Calculated properties

Q: What does PET-OMat-S (machine-learned potential) give for Ga3CoLa [I4mm]?
A: The V/N is 19.2 Å^3/atom.

Task: estimate the DFT-r2SCAN result for GaZnMg [P6_3mc].
Answer: V/N 17.5 Å^3/atom

Q: What does DFT-r2SCAN give for Pd2Y6N [P2_1/c]?
A: The V/N is 24.2 Å^3/atom.

Experimentally, Bi12PbO20 (I23) has a volume of 16.52 Å³/atom (293 K, diffraction).
Task: estimate the DFT-r2SCAN result for Bi12PbO20 [I23].
Answer: V/N 16.5 Å^3/atom

Task: estimate the DFT-r2SCAN result for Co4Mn3V [I4/mmm].
Answer: V/N 11.8 Å^3/atom

Task: estimate the DFT-r2SCAN result for Rb2TlNpO6 [I4/mmm].
Answer: V/N 16.6 Å^3/atom

When OsO4 (C2) is measured, the volume is 16.43 Å³/atom (diffraction).
Task: estimate the r2SCAN+rVV10 result for OsO4 [I-42m].
Answer: V/N 15.0 Å^3/atom

Q: What does DFT-HSE06 give for Sn2Ag6Sr [P4/mmm]?
A: The V/N is 22.4 Å^3/atom.

Task: estimate the vdW-DF3-opt2 result for CdIrSr2 [Cm] ((001) plane strained biaxially by +2.25%).
Answer: V/N 34.4 Å^3/atom

Q: What does DFT-r2SCAN give for SnZnAu6Sr2 [C2/m]?
A: The V/N is 24.1 Å^3/atom.

Q: What does DFT-HSE06 give for InZnAsS [R3m]?
A: The V/N is 24.5 Å^3/atom.

Q: What does r2SCAN+U give for TlNpF5 [Immm]?
A: The V/N is 24.4 Å^3/atom.

When CuF2 (P21/c) is measured, the volume is 11.57 Å³/atom (diffraction).
Task: estimate the DFT-PBEsol result for CuF2 [Pa-3].
Answer: V/N 10.2 Å^3/atom

Q: What does DFT-r2SCAN give for ordered Ge0.4Sn0.6 [R3m]?
A: The V/N is 30.1 Å^3/atom.

Task: estimate the DFT-r2SCAN result for beta-Mn-type Al2Mo3C.
Answer: V/N 13.4 Å^3/atom

Task: estimate the r2SCAN+D3(BJ)-ATM result for LaBaO [P4/nmm].
Answer: V/N 39.7 Å^3/atom

Task: estimate the DFT-PBEsol result for Bi2Te2O7 [C2/m] (+1% strain applied along the [100] axis).
Answer: V/N 16.2 Å^3/atom

Q: What does DFT-r2SCAN give for AuZrMg2 [C2/m]?
A: The V/N is 20.7 Å^3/atom.

Q: What does DFT-r2SCAN give for Sc5Se6 [C2/m]?
A: The V/N is 21.9 Å^3/atom.

Q: What does r2SCAN+rVV10 give for CoGeMoSe6 [Pca2_1]?
A: The V/N is 23.4 Å^3/atom.

Q: What does DFT-r2SCAN give for In2CuPd4Y [R-3m]?
A: The V/N is 17.4 Å^3/atom.

Q: What does PET-MAD-S 1.6 (machine-learned potential) give for GaInRbCsO4 [I-4] (at 6 GPa)?
A: The V/N is 17.0 Å^3/atom.

Q: What does MACE-MPA-0 (machine-learned potential) give for Co2NbZr2 [Immm] ((001) plane strained biaxially by +1.2%)?
A: The V/N is 17.3 Å^3/atom.

Task: estimate the r2SCAN+U result for NiMg4O5 [C2/m].
Answer: V/N 9.2 Å^3/atom

Q: What does r2SCAN+rVV10 give for MnTiSc3P5 [Pm]?
A: The V/N is 17.4 Å^3/atom.

Q: What does DFT-r2SCAN give for LiICl2 [P63/mmc]?
A: The V/N is 27.0 Å^3/atom.

When RuBaO3 (R-3m) is measured, the volume is 13.78 Å³/atom (diffraction).
Q: What does DFT-PBEsol give for RuBaO3 [P2_1/m]?
A: The V/N is 13.6 Å^3/atom.

Task: estimate the MS2 result for Zn2MgSe2Te [P3m1].
Answer: V/N 25.8 Å^3/atom

Q: What does rVV10 give for PtHfS2Se2 [P-3m1]?
A: The V/N is 22.9 Å^3/atom.

Task: estimate the DFT-r2SCAN result for AuCuSb3 [P-6c2].
Answer: V/N 22.6 Å^3/atom

Q: What does DFT-r2SCAN give for SnRh6La12 [Im-3]?
A: The V/N is 29.4 Å^3/atom.

Task: estimate the DFT-r2SCAN result for Hf3Be4C5 [R-3m].
Answer: V/N 9.8 Å^3/atom